{"formula": "CaAl2Si6O16", "sg": "P1", "xc": "r²SCAN", "remark": "without LO-TO splitting", "ω_max(Γ) [cm⁻¹]": 1205}
{"formula": "Mg3SnO", "sg": "Pm-3m", "xc": "r²SCAN", "remark": "without LO-TO splitting", "ω_max(Γ) [cm⁻¹]": 321}
{"formula": "Cu3AsSe4", "sg": "I-42m", "case": "+4.5% shear, axes [110] and [001]", "xc": "r²SCAN", "remark": "without LO-TO splitting", "ω_max(Γ) [cm⁻¹]": 232}
{"formula": "ordered Zr0.25Ti0.75O2", "sg": "P2", "xc": "HSE", "remark": "without LO-TO splitting", "ω_max(Γ) [cm⁻¹]": 825}
{"formula": "K2PbGeBr6", "sg": "R3", "case": "pressure: 6 GPa", "xc": "GGA-PBEsol", "remark": "without LO-TO splitting", "ω_max(Γ) [cm⁻¹]": 202}
{"formula": "Mg2SnGeN4", "sg": "Pmn2_1", "xc": "r²SCAN", "remark": "without LO-TO splitting", "ω_max(Γ) [cm⁻¹]": 729}
{"formula": "Fe3CoPdCu", "sg": "P3m1", "xc": "PET-OMat-S (machine-learned potential)", "remark": "without LO-TO splitting", "ω_max(Γ) [cm⁻¹]": 258}
{"formula": "CaLaRhNi", "sg": "Amm2", "xc": "PET-OMat-S (machine-learned potential)", "remark": "without LO-TO splitting", "ω_max(Γ) [cm⁻¹]": 194}
{"formula": "alpha-magnesium pyrovanadate", "sg": "P2_1/c", "xc": "r²SCAN", "remark": "without LO-TO splitting", "ω_max(Γ) [cm⁻¹]": 999}
{"formula": "NbV4W", "sg": "F-43m", "xc": "GGA-PBEsol", "remark": "without LO-TO splitting", "ω_max(Γ) [cm⁻¹]": 417}
{"formula": "Ca2Pd4AgSb3", "sg": "P-4m2", "xc": "GGA-PBEsol", "remark": "without LO-TO splitting", "ω_max(Γ) [cm⁻¹]": 224}
{"formula": "EuRhGa", "sg": "P4/nmm", "xc": "HSE", "remark": "without LO-TO splitting", "ω_max(Γ) [cm⁻¹]": 229}
{"formula": "PdAuIn2", "sg": "P-3m1", "case": "-1.5% isotropic strain within the (0001) plane", "xc": "HSE", "remark": "without LO-TO splitting", "ω_max(Γ) [cm⁻¹]": 183}
{"formula": "potassium hexahydridosilicate", "sg": "P-3m1", "xc": "DFT-LDA", "remark": "without LO-TO splitting", "ω_max(Γ) [cm⁻¹]": 1765, "experiment": "K2SiH6 (Fm-3m): highest zone-centre phonon = 1739 cm⁻¹ (powder, Raman)"}
{"formula": "pseudobrookite-type aluminum titanate", "case": "uniaxial [010] strain of -1.2%", "xc": "r²SCAN", "remark": "without LO-TO splitting", "ω_max(Γ) [cm⁻¹]": 909}
{"formula": "FeAlO(PO4)", "sg": "P2_1/c", "xc": "r²SCAN+U", "remark": "without LO-TO splitting", "ω_max(Γ) [cm⁻¹]": 1178}